The measured electron affinity of potassium is 48 kJ/mol. Calcium's electron affinity is 2.4 kJ/mol. What is the electron affinity of scandium? It is 17 kJ/mol. In the gas phase, titanium has an electron affinity of 7.3 kJ/mol as a free atom.